Ba (Im-3m) by PBE => DOS near EF (about ±0.2 eV) 1.238 states/eV per atom, Fermi velocity averaged over the Fermi surface 4.005 10⁵ m/s, Drude plasma energy ħω_p averaged over directions 3.065 eV, orientation-averaged ρλ product 22.41 10⁻¹⁶ Ω m²
lonsdaleite Si, under uniaxial strain of +0.8% in the [11-20] direction by GFN1-xTB (tight binding) => energy relative to the unstrained structure 0.553 meV per atom, applied uniaxial stress (σ > 0 for tension) 1.005 GPa
intermetallic Ba2Rh3In (R-3m, no. 166) by r2SCAN => formation energy ΔEcp relative to the most competing phases 9 meV per atom, Fermi-level density of states 0.39 per eV per atom
NaGe2N3 (Cmc2_1, no. 36) by r2SCAN, averaged at 300 K => ⟨mh*⟩ 2.27 m_0
triclinic RuP4 by r2SCAN => calculated minimum direct band gap 1.516 eV [experiment: band gap 0.64 eV (h, triclinic, powder, 400 to 550 K, thermal gap, twice the resistivity activation energy, resistivity vs temperature)]
TaNb2 (I4/mmm) by PBE (remark: without LO-TO splitting) => top zone-centre optical mode 191 cm⁻¹
FeI2, sheet, two layers, parallel, I over a deeper I by rev-vdW-DF2 => DOS near EF (about ±0.2 eV) 1.105 states/eV per atom, spin polarization ratio near the Fermi energy -96.82 %, maximum site-projected spin moment 3.361 μ_B
CLYC (YLiCs2Cl6) by vdW-DF-C09 => calculated minimum direct band gap 4.777 eV [experiment: band gap 7.5 eV (estimate from optical spectroscopy)]
La3CdHg2 (P-3m1) by PET-MAD-S 1.6 (machine-learned potential) => bulk modulus 50 GPa
RbCdF3 (rubidium cadmium fluoride) (R-3, no. 148) by r2SCAN => net spin moment 0.00 μ_B/atom
LiYZnPo3 (Cmc21) by r2SCAN+rVV10 => conduction-band density of states effective mass 1.09 m_0, electron effective mass in the lightest direction 0.22 m_0, m*e along the heaviest axis 9.55 m_0, CB to CB+1 separation ΔE at the CBM k-point 0.24 eV, hole DOS mass 0.55 m_0, effective hole mass mh* along the direction of smallest mass 0.18 m_0
AlKSiO4 (R-3, no. 148) by r2SCAN => net spin moment 0.00 μ_B/atom
Sc4UN5 (scandium uranium nitride) (I4/mmm, no. 139) by HSE06 => calculated band gap Eg 0.00 eV
Ni3Ge (nickel germanide) (Fm-3m, no. 225) by r2SCAN => theoretical density 9.32 g/cc, E_coh 4.63 eV per atom, Fermi-level density of states 0.66 per eV per atom
Ta3NbC4 (Pm-3m) by PBE => a-axis length 4.479 Å
AlB2-type YB2, at a pressure of 12 GPa by r2SCAN => volume 11.4 Å³ per atom [experiment: YB2 (P6/mmm) at ambient pressure: volume 12.12 Å³/atom (diffraction)]